Simulation summary

| Crystal | Space group | Case | Functional | Remark | Bulk modulus [GPa] | experiment |
|---|---|---|---|---|---|---|
| AlMoB MAB phase | - | - | r2SCAN | - | 225 | bulk modulus = 232.9 GPa (layered orthorhombic AlMoB, ceramic, 300 K, resonant ultrasound spectroscopy) |
| ordered Pd3Ga0.5Al0.5 | Cmmm | - | r2SCAN | - | 171 | - |
| BiCr2TiO8 | Cmmm | - | r2SCAN+U | - | 207 | - |
| CaSnTe2 | R-3m | - | PET-OMat-S (machine-learned potential) | - | 37 | - |
| GaAuS2 | R-3m | - | MACE-MPA-0 (machine-learned potential) | - | 76 | - |
| InRu2Pa | Fm-3m | - | r2SCAN | - | 183 | - |
| BiBa2I | R-3m | - | SG4 | - | 21 | - |
| SnSb7 | Pm | - | r2SCAN+rVV10 | - | 38 | - |
| PdCa3P2 | Pnma | - | r2SCAN | - | 58 | - |
| Al2Ni5Co | I4/mmm | - | PET-OMat-S (machine-learned potential) | - | 179 | - |
| ZnCrSF5 | P1 | - | r2SCAN+U | - | 25 | - |
| NiCuO2 | I41/amd | - | r2SCAN+U | - | 188 | - |
| VNbMg2O6 | R3 | - | r2SCAN+U | - | 184 | - |
| YAgSe2 | P-3m1 | - | r2SCAN | - | 61 | - |
| Zn2In2O5 | R3m | - | r2SCAN | - | 154 | - |
| copper(II) telluride | P-3m1 | - | r2SCAN+rVV10 | - | 33 | - |
| ordered CdSe0.5Te0.5 | P-4m2 | - | LDA | - | 50 | - |
| Mo2V2NaKO12 | P1 | - | r2SCAN+rVV10 | - | 66 | - |
| In5AlP6 | P31m | - | PET-MAD-S 1.6 (machine-learned potential) | - | 67 | - |
| Mo2V3Zr2 | R-3m | - | MACE-MPA-0 (machine-learned potential) | doubtful: it relaxed to a cell whose proportions differ from the given one's by over 8% | 158 | - |
| Cu4YCaSi4 | P4/mmm | - | r2SCAN | - | 113 | - |
| Al3MgB8 | P6/mmm | treated as non-magnetic | r2SCAN | - | 191 | - |
| Ta3O2 | Aem2 | - | r2SCAN+rVV10 | - | 210 | - |
| sodium lanthanum titanate | Cmcm | - | r2SCAN | - | 184 | - |